Calculated properties

1. Cr2NaS4 [P2/m]: r2SCAN calculated band gap 0.0 eV
2. Co2PtSi2, thin (100)-oriented layer, about 13 Å thick (on the ordered crystal's own axes), with Ni for the outermost Co: PBEsol calculated band gap 0.0 eV
3. gallium antimonate [Pnc2]: DD-r2SCANH calculated band gap 4.0 eV
4. HfNbS2Te2 [P3m1]: r2SCAN+rVV10 calculated band gap 0.0 eV
5. ZrCuAl [P-6m2], (11-20) surface, 6.3 Å film: HSE06 calculated band gap 0.0 eV
6. Ag5F8Zn [I-4]: HSE06 calculated band gap 1.7 eV
7. AcK3Sm2Te6 [C2/m]: HSE06 (remark: 4f levels left out) calculated band gap 2.1 eV
8. C2TaTi3Zn2 [P3m1]: PBEsol+DMFT calculated band gap 0.0 eV
9. MgO3Zn2 [P-3m1], +0.8% biaxial strain in the (0001) plane: DD-r2SCANH calculated band gap 4.2 eV [observed: MgO3Zn2 (alloy, P63mc): band gap 3.99 eV (film, optical transmission)]
10. CaCu2O3 [Pmmn]: HSE06 calculated band gap 3.3 eV
11. Cu2ZnZrSe4 [Ama2]: HSE06 calculated band gap 1.0 eV
12. fcc xenon: rVV10 calculated band gap 5.7 eV [observed: band gap 9.32 eV (solid, 4.2 K, exciton absorption series limit)]
13. C18H18N4O6 [P1]: HSE06 calculated band gap 2.5 eV
14. Ge2Rh2Ti [I4/mmm], +2% biaxial strain in the (001) plane: HSE06 calculated band gap 0.0 eV
15. F8NbTl [Amm2]: evGW0@r2SCAN calculated band gap 4.5 eV
16. C4H3BrN2 [P21/c]: DD-PBE0 calculated band gap 5.9 eV
17. Ba4Cu2Nd2O9 [P-4n2]: r2SCAN (remark: 4f levels left out) calculated band gap 1.3 eV
18. Pd2Pt5Rh [Fmmm]: r2SCAN calculated band gap 0.0 eV
19. Sc3MoN4 [P-1]: HSE06 calculated band gap 0.3 eV
20. Al2MoO6 [P42/mnm]: r2SCAN calculated band gap 1.2 eV
21. LaOSn, thin (100)-oriented layer, about 10 Å thick (on the ordered crystal's own axes), with Lu for the outermost La: rev-vdW-DF2 calculated band gap 0.0 eV
22. ZrSnO4 [Cmmm]: DD-RSH-CAM with spin-orbit coupling calculated band gap 5.1 eV
23. Cu4Ni4Ru [I4/mmm]: r2SCAN calculated band gap 0.0 eV
24. AgCl6MnTl [P312]: HSE06 calculated band gap 1.0 eV
25. IrNb2V [P42/mmc]: r2SCAN calculated band gap 0.0 eV
26. LiTe4Zr2 [C2/m]: r2SCAN+rVV10 calculated band gap 0.0 eV
27. Ba2F6Mg [P21/c]: r2SCAN calculated band gap 7.8 eV
28. Be3Hg3SeTe5 [P3m1]: HSEsol calculated band gap 0.3 eV
29. H14O5Si6 [C2], at 3 GPa: HISS calculated band gap 4.9 eV
30. LaNiCuGa [R3m], -3% uniaxial strain along [1-100]: LDA calculated band gap 0.0 eV
31. As6PtRu [C2/m]: HSE06 calculated band gap 0.0 eV
32. Cs2O6PbSe2 [R-3m]: HSE06 calculated band gap 4.3 eV